| compound | space group | case | theory | result | lab value |
|---|---|---|---|---|---|
| YMnAl | #129 | - | r²SCAN | magnetic moment per atom 0.0 μB/atom | - |
| La2CdS2I4 | R-3m | - | r2SCAN+rVV10 | density 4.94 g/cm^3; energy relative to the most stable decomposition products 31 meV/atom; cohesive energy 4.10 eV per atom | - |
| TiWN | #129 | - | PW91 | density of states within about 0.2 eV of the Fermi energy 0.857 states/eV per atom | - |
| LiHfON | #123 | - | HSE06 | average volume per atom 10 A^3/atom | - |
| CdZn3S4 | Cm | at 12 GPa | HSE06@PBE | theoretical smallest direct gap 3.244 eV | Cd0.25Zn0.75S (alloy, P63mc): band gap 3.2 eV (film, optical absorption) |
| Cd2Re2O9 | #1 | - | r²SCAN | density 6.24 g/cm^3; cohesive energy 4.85 eV per atom | - |
| Zn(OH)2 | #166 | - | r2SCAN+rVV10 | magnetic moment per atom 0.0 μB/atom | - |
| Sc2Co | I4/mcm | - | r²SCAN | average volume per atom 19 A^3/atom | volume 19.04 Å³/atom (diffraction) |
| InAl2N3 | #156 | (0001) plane strained biaxially by -1.5% | GGA-PBEsol | polycrystalline transverse sound velocity 4.149 km s⁻¹; Debye temperature from elastic constants 606.9 K | - |
| Os8IrCu | #160 | - | GGA-PBE | E_f 0.0 eV per atom | - |
| Sc2Ni2B2C3 | I4/mmm | - | r²SCAN | largest atomic magnetic moment 0.13 μ_B; volume magnetization μ0M 0.04 T; Fermi-level spin polarization magnitude 22 %; magnetic energy difference ΔE = E_other − EFM (lowest-energy other order) 1 meV per magnetic atom | - |
| U2CrMn3 | Ama2 | - | GGA-PBE | density 13.23 g/cm^3; energy relative to the most stable decomposition products 34 meV/atom; cohesive energy 4.72 eV per atom; total DOS at the Fermi energy 1.55 per eV per atom | - |
| Tl2BiInO4 | #13 | - | HSE06 | theoretical bandgap 1.0 eV | - |
| HfNiGe | #216 | - | vdW-DF-cx | E_f -0.8 eV per atom | - |
| Ag9Ga2Sn | P-3 | neutral Sn-on-Ga antisite, 36-atom cell | r²SCAN | density of states within about 0.4 eV of the Fermi energy 0.294 states/eV per atom | - |
| AgI | #8 | - | r²SCAN | magnetic moment per atom 0.0 μB/atom | - |